MgB4O7 (Cmcm, 48 atoms per cell, single crystal, 293 K, single-crystal X-ray diffraction) | lab-measured | unit-cell volume 363.4 Å³, or 7.57 Å³ per atom
CsNdS2 (R-3m, hexagonal axes, Z = 3) | lab-measured | unit-cell volume 363.8 Å³, or 30.31 Å³ per atom
C12H14N4O5 (P-1, 70 atoms per cell, 150 K, diffraction) | lab-measured | unit-cell volume 676.2 Å³, or 9.66 Å³ per atom
Pu (δ, Fm-3m, 4 atoms per cell, 593 K, X-ray diffraction) | lab-measured | unit-cell volume 99.7 Å³, or 24.93 Å³ per atom
Ga3Pr5 (Ba5Si3 type, P4/ncc, 32 atoms per cell) | lab-measured | unit-cell volume 913.9 Å³, or 28.56 Å³ per atom
ThCu3Mn4O12 (CaCu3Mn4O12 type, Im-3, Z = 2) | lab-measured | unit-cell volume 398.9 Å³, or 9.97 Å³ per atom
CaF2 (Fm-3m, Z = 4, 298 K) | lab-measured | unit-cell volume 163.1 Å³, or 13.59 Å³ per atom
NaGaSe2O6 (Pnma, Z = 4, 173 K, diffraction) | lab-measured | unit-cell volume 514.8 Å³, or 12.87 Å³ per atom
C9H5N (P-1, 30 atoms per cell, 120 K, diffraction) | lab-measured | unit-cell volume 338.4 Å³, or 11.28 Å³ per atom
CaPtF6 (LiSbF6 type, R-3, hexagonal axes, Z = 3, powder) | lab-measured | unit-cell volume 352.8 Å³, or 14.70 Å³ per atom
Co2Ge (P63/mmc, Z = 2, X-ray diffraction) | lab-measured | unit-cell volume 66.39 Å³, or 11.06 Å³ per atom
C18H4F10N2O (P1, Z = 1, 293 K, diffraction) | lab-measured | unit-cell volume 420.6 Å³, or 12.02 Å³ per atom
Ba3BPO7 (P63mc, 24 atoms per cell) | lab-measured | unit-cell volume 385.1 Å³, or 16.05 Å³ per atom
LiYF4 (I41/a, Z = 4) | lab-measured | unit-cell volume 289.9 Å³, or 12.08 Å³ per atom
C3HN (P21, 30 atoms per cell, 173 K, diffraction) | lab-measured | unit-cell volume 403.1 Å³, or 13.44 Å³ per atom
YbB2 (hexagonal, P6/mmm, Z = 1) | lab-measured | unit-cell volume 34.14 Å³, or 11.38 Å³ per atom
CoNbSn (MgAgAs type, F-43m, Z = 4, powder) | lab-measured | unit-cell volume 210.3 Å³, or 17.53 Å³ per atom
BiFeO3 (trigonal, R3c, hexagonal axes, Z = 6) | lab-measured | unit-cell volume 375 Å³, or 12.50 Å³ per atom
RbSn2(PO4)3 (NASICON type, R-3, hexagonal axes, Z = 6, single crystal, 298 K, single-crystal X-ray diffraction) | lab-measured | unit-cell volume 1446 Å³, or 13.39 Å³ per atom
C8H12PtS4 (P-1, Z = 1, 100 K, diffraction) | lab-measured | unit-cell volume 288.5 Å³, or 11.54 Å³ per atom
BeF2 (P3121, Z = 3, single crystal, 100 K, single-crystal X-ray diffraction) | lab-measured | unit-cell volume 100.9 Å³, or 11.21 Å³ per atom
Ir3W (P63/mmc, Z = 2, powder, time-of-flight neutron diffraction) | lab-measured | unit-cell volume 115.1 Å³, or 14.38 Å³ per atom
BaS (rock salt, Fm-3m, 8 atoms per cell) | lab-measured | unit-cell volume 260.9 Å³, or 32.61 Å³ per atom
AlFeO3 (orthorhombic Pna2_1, Pna21, Z = 8, powder) | lab-measured | unit-cell volume 394 Å³, or 9.85 Å³ per atom
H4C3N (P21/c, 32 atoms per cell, 183 K, diffraction) | lab-measured | unit-cell volume 297.1 Å³, or 9.28 Å³ per atom
Er(FeGe)2 (I4/mmm, 10 atoms per cell, diffraction) | lab-measured | unit-cell volume 161.1 Å³, or 16.11 Å³ per atom
SiBi12O20 (I23, 66 atoms per cell, diffraction) | lab-measured | unit-cell volume 1032 Å³, or 15.63 Å³ per atom
BaClI (orthorhombic, Pnma, 12 atoms per cell, single crystal, Pnma setting, single-crystal X-ray diffraction) | lab-measured | unit-cell volume 403.8 Å³, or 33.65 Å³ per atom
Ca2CdP2 (Cmc21, Z = 4, 296 K, diffraction) | lab-measured | unit-cell volume 479 Å³, or 23.95 Å³ per atom
SrRh2 (cubic Laves phase C15 (MgCu2 type), Fd-3m, 24 atoms per cell, 300 K, powder XRD) | lab-measured | unit-cell volume 457.8 Å³, or 19.07 Å³ per atom
Cs2NaFeF6 (R-3m, hexagonal axes, 60 atoms per cell, diffraction) | lab-measured | unit-cell volume 1037 Å³, or 17.28 Å³ per atom
Nb3Sn (Pm-3n, Z = 2, explosively synthesised, disordered, traces of unreacted elements) | lab-measured | unit-cell volume 147.8 Å³, or 18.47 Å³ per atom